gahnite (ZnAl2O4): theory against experiment

Heat capacity at 300 K: calculated: DFT-r2SCAN 119.7 J/(K mol ZnAl2O4); r2SCAN, quasi-harmonic to first order, at constant pressure, with the electrons' part, if any 119.7 J/(K mol ZnAl2O4); first-order quasi-harmonic phonons in HSE06 (with r2SCAN's k-mesh correction) 119.7 J/(K mol ZnAl2O4); a learned potential, quasi-harmonic to first order, at constant pressure, without any electrons' part, on a structure that the potential relaxed and DFT didn't 117.6 J/(K mol ZnAl2O4) | experiment: 124 J/(mol K) (heat capacity, spinel); 119.36 J/(mol K) (heat capacity, 298 K)
Lattice constant a: calculated: DFT-r2SCAN 8.079 Å; BLYP 8.23 Å; PBE0 8.079 Å; optB86b-vdW 8.127 Å; DFT-HSE06 8.083 Å; vdW-DF2 8.274 Å; HSEsol 8.025 Å; DFT-PBEsol 8.098 Å; LAK 8.125 Å; DFT (LDA) 8.006 Å; optB88-vdW 8.144 Å; MS2 8.073 Å; DFT-PBE 8.177 Å; r2SCANh 8.058 Å | experiment: 8.089 Å (295 K, synchrotron powder X-ray diffraction); 8.08 Å (spinel); 8.085 Å (gahnite, spinel, 299 K, X-ray diffraction)
C12: calculated: AM05 154 GPa; SCAN 168 GPa; r2SCAN+rVV10 170 GPa; DFT-PBEsol 158 GPa; RPBE 136 GPa; DFT (LDA) 170 GPa; revPBE+D3 154 GPa; HSEsol 174 GPa; DFT-r2SCAN 166 GPa; vdW-DF2 134 GPa; r2SCAN+D4 170 GPa; PBE0 165 GPa; B3LYP 155 GPa; DFT-HSE06 165 GPa | experiment: 163 GPa (spinel, single crystal, 298 K, Brillouin scattering)